At the the study of doping limits (r²SCAN+rVV10, against HSE06's band edges) level, Ag2CdSSiTe3 (No. 8) shows a CBM energy minus n-type Fermi-level pinning energy of 0.76 eV, a p-type dopability limit above the valence band edge of 0.04 eV and a max(n-type doping limit below CBM, p-type doping limit above VBM) of 0.76 eV.

According to DFT-r2SCAN, AuMgScSn (No. 47) has an average QTAIM charge of Sc of 1.48 e, an average QTAIM charge of Mg of 1.54 e, an average QTAIM charge of Au of -1.83 e and an average QTAIM charge of Sn of -1.19 e.

According to r²SCAN+rVV10, Ag5PTe2Se4 (Amm2) has an average QTAIM atomic volume of Ag of 21.4 Å3, an average QTAIM atomic volume of P of 15.5 Å3, an average QTAIM atomic volume of Te of 31.4 Å3 and an average QTAIM atomic volume of Se of 27.3 Å3.

According to r²SCAN+U, double perovskite MnNiO6Y2 has an atomic volume of 10.8 Å3/atom.

At the DFT-r2SCAN level, GaSnY2 (No. 38) shows an EFG tensor eigenvalue V_zz for Ga of -5.19 ×10²¹ V/m², a quadrupole asymmetry parameter for gallium of 0.43, a Ga quadrupolar coupling magnitude of 21.5 MHz, a highest ν_NQR(Ga) of 11.1 MHz, an EFG tensor eigenvalue V_zz for Sn of -9.60 ×10²¹ V/m² and a quadrupole asymmetry parameter for tin of 0.34.

Experimentally, TiSb2 (I4/mcm) has a volume of 21.51 Å³/atom (293 K, diffraction). According to DFT-r2SCAN, TiSb2 (C2/m) has an atomic volume of 22.9 Å3/atom.

At the r²SCAN+rVV10 level, CrN(100) (Fm-3m) on SiGe(110) (F-43m) shows a work of separation of 1.29 J m-2, a shortest nearest-neighbour distance across the interface of 2.49 Å and a dipole potential step across the interface of -1.09 eV.

According to DFT-r2SCAN, O4TiZn2 (No. 227) (for T = 600 K) has an ω at 50% κ_ph accumulation of 62 cm-1 and an ω at 90% κ_ph accumulation of 225 cm-1.

According to DFT-r2SCAN, C3Hf2Zr2 (No. 12) has an electron–phonon coupling constant λ of 0.33, a proportion of the total e-ph coupling strength λ carried by the three lowest-lying branches of 15 %, a critical temperature for superconductivity of 0.00 K, a T_c (anisotropic) of 0.12 K, a renormalized Sommerfeld coefficient γ_0(1 + λ_ep) of 7.1 mJ/(K² mol of formula units) and a DOS at E_F summed over both spin channels of 0.32 per eV per atom.

According to PBEsol+DMFT at 600 K with U = 8.5 eV, Cu3Ni2 (No. 166) (u: 8.5, double counting: following, bands: pbesol, kelvin: 600) has a proportion of states on the magnetic ions at the poorer edge of the DMFT band gap, defined as 0 if the gap is absent or set by a broad band of 0.00 %.

According to DFT-r2SCAN, Ca6OZn2 (No. 14) has an elastic stiffness constant C44 of 25.1 GPa, an elastic stiffness constant C55 of 17.9 GPa, an elastic stiffness constant C66 of 12.2 GPa, an elastic stiffness constant C15 of -0.6 GPa, an elastic stiffness constant C25 of -5.6 GPa and an elastic stiffness constant C35 of 1.4 GPa.

According to DFT-HSE06, Mg3MnTe4 (No. 115) has a calculated direct gap E_g^dir of 3.34 eV.

According to r²SCAN with spin–orbit coupling, AgNiPd2 (No. 123) has a m_L(Ni) with spins along the c direction of 0.080 μ_B and a m_orb(Ni) for M ∥ a of 0.073 μ_B.

At the DFT-HSE06 level, Br5ClHfK2 (No. 107) shows an atomic volume of 33.7 Å3/atom.

Experiment gives Mn2Ga5 (P4/mbm) a volume of 15.19 Å³/atom (293 K, diffraction). According to DFT-r2SCAN, Mn2Ga5 (P4/mbm) has an atomic volume of 14.8 Å3/atom.

At the DFT-r2SCAN level, Pd8Al2Se (P4/mmm) shows a product of resistivity and electron mean free path along the least favourable axis of 34.1 ×10⁻¹⁶ Ω m².

At the r²SCAN+rVV10 shifted to the HSE06 gap level, Ag2BaCl8Ru (No. 2) shows a calculated excess of the optical onset over the energy gap of 0.02 eV, a lowest photon energy with direct absorption coefficient α_dir ≥ 10 μm⁻¹ of 1.00 eV, a direct-transition absorption coefficient α(589 nm) of 13 per μm and a photovoltaic efficiency limit of a 0.5 μm film from direct optical transitions of 28.9 %.

At the r²SCAN+rVV10 level, Rb2S3 (No. 36) shows an elastic stiffness constant C11 of 33.9 GPa, an elastic stiffness constant C12 of 17.5 GPa, an elastic stiffness constant C13 of 11.4 GPa, an elastic stiffness constant C22 of 27.6 GPa, an elastic stiffness constant C23 of 12.5 GPa and an elastic stiffness constant C33 of 25.9 GPa.

According to DFT-r2SCAN, SnY (No. 63) has an ε_2 at 0.5 eV excluding the intraband (Drude) term of 13, an ε_2 at 0.75 eV excluding the intraband (Drude) term of 23, an ε_2 at 1 eV excluding the intraband (Drude) term of 20, an ε_2 at 1.25 eV excluding the intraband (Drude) term of 18, an ε_2 at 1.5 eV excluding the intraband (Drude) term of 13 and an ε_2 at 2 eV excluding the intraband (Drude) term of 15.

According to DFT-r2SCAN, BaF4Zn (No. 62) has an EFG tensor eigenvalue V_zz for Ba of -8.39 ×10²¹ V/m², a quadrupole asymmetry parameter for barium of 0.90, a Ba quadrupolar coupling magnitude of 47.9 MHz, a highest ν_NQR(Ba) of 27.0 MHz, an EFG tensor eigenvalue V_zz for Zn of -4.15 ×10²¹ V/m² and a quadrupole asymmetry parameter for zinc of 0.94.

At the PBE0 level, F6GeTe (No. 148) (under 15 GPa) shows a calculated VBM–CBM gap of 3.93 eV.

At the r²SCAN+rVV10 level, As2BaIn2 (No. 11) shows an E_hull of 0.0 meV/atom, a cohesive energy of 3.53 eV/atom and a density ρ of 5.88 g cm⁻³.

At the DFT-r2SCAN level, FeRu3Ir4 (C2/m) shows a plasma frequency of 5.56 eV, a root-mean-square Fermi velocity of 4.30 ×10⁵ m/s, a product of resistivity and mean free path of 7.66 ×10⁻¹⁶ Ω m², a lowest free-carrier plasma energy of 4.06 eV, a maximum Drude plasma frequency of 7.23 eV and a resistivity–mean free path product along the best axis of 5.02 ×10⁻¹⁶ Ω m².

Measurements on unstrained Ga2Se2Te (I41md) find a = 7.261, c = 10.72 Å (diffraction). At the DFT-HSE06 level, Ga2Se2Te (No. 109) (-1.5% (110) biaxial strain) shows a unit cell dimension a of 7.345 Å, a unit cell dimension c of 10.74 Å, a density ρ of 4.874 g cm⁻³, an average nearest-neighbor distance of 2.450 Å, a shortest Se–neighbor distance in the first coordination shell of 2.420 Å and a maximum distance from Se to its first-shell neighbors of 2.476 Å.

According to DFT-r2SCAN, Cu4Mg5Rh (No. 123) has an electron occupation of the 4d subshell per rhodium atom of 8.9, an occupied Rh 4d band centre relative to E_F of -2.09 eV, an electron occupation of the 3d subshell per copper atom of 9.9 and an occupied Cu 3d band centre relative to E_F of -3.17 eV.

According to DFT (LDA), GeHf2O8Si (No. 115) has a conduction-band effective mass of 0.61 mₑ.

At the DFT-HSE06 level, β-P2W shows a D(E) averaged from about 0.2 eV below to about 0.2 eV above E_F of 0.139 states/eV per atom.

At the DFT-r2SCAN level, FeHfIn5 (No. 123) shows a G of 33.1 GPa, a Young modulus of 87.2 GPa, a Poisson ratio (ν) of 0.32, a density ρ of 8.98 g cm⁻³, a bulk modulus B of 79.2 GPa and a universal anisotropy index A^U of 0.16.

At the DFT-r2SCAN level, BaMg4Ga (Pmma) shows an EFG tensor eigenvalue V_zz for Ba of 5.95 ×10²¹ V/m², a quadrupole asymmetry parameter for barium of 0.35, a Ba quadrupolar coupling magnitude of 33.9 MHz, a highest ν_NQR(Ba) of 17.3 MHz, an EFG tensor eigenvalue V_zz for Ga of -3.71 ×10²¹ V/m² and a quadrupole asymmetry parameter for gallium of 0.20.

At the r²SCAN+rVV10 with HSE06 band edges level, the monolayer HfS2/In(001) interface (remark: this method failed a lab check: a barrier's change between two contacts, against spectra) shows an n-SBH of 0.273 eV and a p-SBH of 1.78 eV.

According to DFT-r2SCAN, CaCs2O6P2 (No. 166) has an average QTAIM charge of Cs of 0.86 e, an average QTAIM charge of Ca of 1.69 e, an average QTAIM charge of P of 3.02 e and an average QTAIM charge of O of -1.57 e.

According to HSE06 with spin–orbit coupling, electrons in Y3BiO6 (R-3) (remark: The electrons are so heavy that they may hop rather than move in bands, which the calculation assumes) has a maximum power factor divided by relaxation time at 300 K of 6.6 ×10¹⁰ W/(m K² s), a maximum power factor divided by relaxation time at 600 K of 4.9 ×10¹⁰ W/(m K² s) and a maximum power factor divided by relaxation time at 900 K of 3.6 ×10¹⁰ W/(m K² s).